DFT results

## LaNiO3 (R-3c), +1.2% uniaxial strain along [1-100]
PBEsol+DMFT results
linear specific heat coefficient γ: 9.025 mJ/(mol K²)
experiment: LaNiO3 (R-3c): Sommerfeld coefficient 11.7 mJ/(mol K²) (on a single crystal)

## Ni₂W, thin film exposing the (110) face, about 11 Å thick ({111} on the underlying cubic axes)
PBEsol+DMFT results
linear specific heat coefficient γ: 5.781 mJ/(mol K²)

## orthorhombic Al₂FeMnYC (Pmmm, #47)
PBEsol+DMFT results
linear specific heat coefficient γ: 17.472 mJ/(mol K²)

## tetragonal ZnTiLa₂As₂O₂ (P-4m2, #115)
PBEsol+DMFT results
linear specific heat coefficient γ: 13.216 mJ/(mol K²)

## tetragonal Nb₃Ta₅ (P4/mmm, #123)
PBEsol+DMFT results
linear specific heat coefficient γ: 29.448 mJ/(mol K²)

## rhombohedral VMgBr₆ (R-3, #148), +1.5% biaxial strain in the (0001) plane
PBEsol+DMFT results
linear specific heat coefficient γ: 75.680 mJ/(mol K²)

## tetragonal RuCrZrTa (P4mm, #99), on the lattice of TaNbCrRu
PBEsol+DMFT results
linear specific heat coefficient γ: 11.864 mJ/(mol K²)

## rhombohedral vanadium disulfide (VS₂) (R-3m, #166)
PBEsol+DMFT results
linear specific heat coefficient γ: 11.001 mJ/(mol K²)

## Heusler VNi2Sn (Fm-3m)
PBEsol+DMFT results
linear specific heat coefficient γ: 18.664 mJ/(mol K²)

## tetragonal CoIr₄(110) surface (I4/m, #87), 4.2 Å film
PBEsol+DMFT results
linear specific heat coefficient γ: 30.240 mJ/(mol K²)

## Rh4Cu5 (I4/mmm)
PBEsol+DMFT results
linear specific heat coefficient γ: 31.986 mJ/(mol K²)

## anti-NiAs-type niobium nitride (NbN), -0.5% biaxial strain in the (11-20) plane
PBEsol+DMFT results
linear specific heat coefficient γ: 1.042 mJ/(mol K²)
experiment: unstrained NbN (phase not stated): Sommerfeld coefficient 2.6 mJ/(mol K²) (low-temperature specific heat)

## HfNbN (P4/nmm)
PBEsol+DMFT results
linear specific heat coefficient γ: 3.915 mJ/(mol K²)

## Hf2TiFe4Ge4 (Immm)
PBEsol+DMFT results
linear specific heat coefficient γ: 54.16 mJ/(mol K²)

## tetragonal MnNb₂ (I4/mmm, #139)
PBEsol+DMFT results
linear specific heat coefficient γ: 4.695 mJ/(mol K²)

## hexagonal CrTaB₄(11-20) surface (P6/mmm, #191), 9.2 Å film
PBEsol+DMFT results
linear specific heat coefficient γ: 12.840 mJ/(mol K²)

## B2 RhAl (Pm-3m), -2% uniaxial strain along [110]
PBEsol+DMFT results
linear specific heat coefficient γ: 1.334 mJ/(mol K²)

## tetragonal InCoTiTa (P4mm, #99)
PBEsol+DMFT results
linear specific heat coefficient γ: 15.812 mJ/(mol K²)

## TiMoSi2 (Pmn21)
PBEsol+DMFT results
linear specific heat coefficient γ: 4.468 mJ/(mol K²)

## hexagonal W₃NbCN₃ (P-6m2, #187)
PBEsol+DMFT results
linear specific heat coefficient γ: 6.648 mJ/(mol K²)

## cubic V₃Hf (Fm-3m, #225)
PBEsol+DMFT results
linear specific heat coefficient γ: 26.440 mJ/(mol K²)

## tetragonal RuW₂B₂ (P4/mbm, #127)
PBEsol+DMFT results
linear specific heat coefficient γ: 8.220 mJ/(mol K²)

## tetragonal FeScGe (I4/mmm, #139)
PBEsol+DMFT results
linear specific heat coefficient γ: 4.977 mJ/(mol K²)

## L12 Fe3Ga (Pm-3m), +0.75% uniaxial strain along [111]
PBEsol+DMFT results
linear specific heat coefficient γ: 107.96 mJ/(mol K²)

## monoclinic NiCu₅Co₄ (P2/m, #10)
PBEsol+DMFT results
linear specific heat coefficient γ: 161.0 mJ/(mol K²)

## A15 SnV₃
PBEsol+DMFT results
linear specific heat coefficient γ: 20.860 mJ/(mol K²)

## orthorhombic VZr₃O (Cmcm, #63)
PBEsol+DMFT results
linear specific heat coefficient γ: 30.260 mJ/(mol K²)

## rhombohedral FeTa₃Zr₂ (R-3m, #166)
PBEsol+DMFT results
linear specific heat coefficient γ: 13.698 mJ/(mol K²)

## CoPt (P4/mmm), on the lattice of RuPt
PBEsol+DMFT results
linear specific heat coefficient γ: 69.56 mJ/(mol K²)

## cubic CoRuHfSi (F-43m, #216)
PBEsol+DMFT results
linear specific heat coefficient γ: 19.172 mJ/(mol K²)

## Co2Si3 (P-3m1), (0001) surface, 9.3 Å film
PBEsol+DMFT results
linear specific heat coefficient γ: 8.700 mJ/(mol K²)

## tetragonal TiSc₂MgO (P4/mmm, #123), on the lattice of MgSc2ZrO
PBEsol+DMFT results
linear specific heat coefficient γ: 16.160 mJ/(mol K²)